DFT results

When LaF₃ [#59] is calculated with DFT (r2SCAN), the average partial charge on lanthanum by Bader partitioning is 2.40 e and the average partial charge on fluorine by Bader partitioning is -0.80 e.
We ran DFT (r2SCAN) on Sc₃Ag₂Ga [#123] and found that its width of the hyperbolic frequency range is 0.00 eV and its average interband ε₂ between 800 and 2500 nm is 29.
When electrons in AgInTe2 [I-42d] is calculated with HSE06 + spin-orbit coupling, the S (900 K, doping 1e+18 cm⁻³) is -332 μV/K, the S (900 K, doping 1e+19 cm⁻³) is -162 μV/K and the S (900 K, doping 1e+20 cm⁻³) is -77 μV/K.
When Y₃O₃Se [#148] is calculated with DFT (r2SCAN), the dimensionless Fröhlich coupling strength for electrons is 1.03, the electron polaron binding energy is 56 meV, the polaronic electron mass is 0.71 m_0, the Fröhlich coupling constant α for holes is 2.67, the hole polaron binding energy is 151 meV and the mean longitudinal optical phonon energy is 54 meV.
When Nb₃Fe₂ [#123] is calculated with DFT (r2SCAN), the average volume of niobium atoms by Bader partitioning is 15.7 Å3 and the average volume of iron atoms by Bader partitioning is 14.9 Å3.
When GdScO₃ [#62] is calculated with r2SCANh, the theoretical E_g (direct) is 5.85 eV.
We ran r2SCAN + spin-orbit coupling on conduction electrons in KTlCl₄ [#88] and found that its S (300 K, doping 1e+18 cm⁻³) is -449 μV/K, its S (300 K, doping 1e+19 cm⁻³) is -256 μV/K, its S (300 K, doping 1e+20 cm⁻³) is -95 μV/K and its S (300 K, doping 1e+21 cm⁻³) is -45 μV/K.
When InAsSe₃ [#36] is calculated with r2SCAN+rVV10 with HSE06 band edges, the p-type Fermi-level pinning energy relative to the valence band maximum is 0.03 eV and the n-type doping limit below the CBM is 0.30 eV.
When AgAuS [#11] is calculated with r2SCAN+rVV10, the ΔE(VB1–VB2) is 0.40 eV.
When Co0.5Mn0.5B (alloy, Pnma) at ambient pressure is measured, the saturation moment per atom is 0.4245 μB (VSM). We ran HISS on MnCoB₂ [#26] (at 6 GPa) and found that its magnetic moment is 1.08 μ_B/atom.
When CuMnPu₂O₈ [#65] is calculated with DFT (r2SCAN), the atomic volume is 12.0 Å³/atom.
When La₂PtCu₃Al₄ [#115] is calculated with DFT (r2SCAN), the shear modulus μ is 36.9 GPa, the E is 98.0 GPa, the Poisson's ratio ν is 0.33, the density is 6.78 g/cm³, the bulk modulus B is 94.3 GPa and the universal anisotropy index A^U is 0.60.
We ran DFT (r2SCAN) on Sc₆CuP₂ [#189] and found that its ρλ along the worst axis is 45.5 ×10⁻¹⁶ Ω m² and its spin polarization of the current is 43 %.
When Au₈Ag₃In₂ [#65] is calculated with SevenNet-0 (machine-learned potential) (remark: without LO-TO splitting), the highest-frequency Γ mode without LO–TO splitting is 149 1/cm.
We ran DFT (r2SCAN) on the 119Sn Mössbauer spectrum of HfFeRuSn [F-43m] and found that its Sn IS vs. CaSnO₃ or SnO₂ is 1.18 mm/s, its nuclear quadrupole splitting of Sn is 0.01 mm/s, its tin electric field gradient (V_zz) is -0.168 ×10²¹ V/m² and its η of the EFG at Sn is 0.00.
When a neutral Fe vacancy in Fe3C [P6322] (24-atom cell) is calculated with hybrid DFT (HSE06), the density of electronic states g(E) within roughly 0.4 eV on either side of the Fermi level is 0.295 states/eV per atom, the spin polarization near the Fermi level is -42.51 %, the total spin moment per cell is 44.83 μB and the maximum local spin moment is 2.897 μB.
When CaSnF₆ [#225] is calculated with PET-MAD-S 1.6 (machine-learned potential), the atomic volume is 18.7 Å³/atom.
We ran DFT (r2SCAN) on ScRhAu₄ [#12] and found that its heat of formation is -0.42 eV per atom.
We ran PBEsol+DMFT on HfMn₃Li₈ [#156] (remark: not the ground state) and found that its long-time d-shell moment in the paramagnet (maximum over sites) is 3.887 μB and its highest instantaneous on-site magnetic moment of the d electrons is 3.925 μB.
When YZrF₇ [#4] is calculated with an estimate of Ce³⁺'s light (PBEsol ΔSCF and a learned potential's force constants, scaled to measurement) (remark: in a strongly distorted host), the estimated photon energy of 5d → 4f emission from trivalent cerium is 3.90 eV.
When the (010) surface of Sn2Te [Cmcm] is calculated with r2SCAN+rVV10, the workfunction is 4.80 eV.
We ran DFT (PBEsol) on Al2SbAs [Cmmm] (1 + 1 superlattice) (remark: doubtful) and found that its static dielectric constant is 12.3.
We ran PBEsol+D3 on Ca₃Ga₂As₄ [#15] and found that its atomic volume is 23.3 Å³/atom.
We ran r2SCAN+rVV10 on C₄H₈N₂O [#14] and found that its bulk modulus is 16 GPa.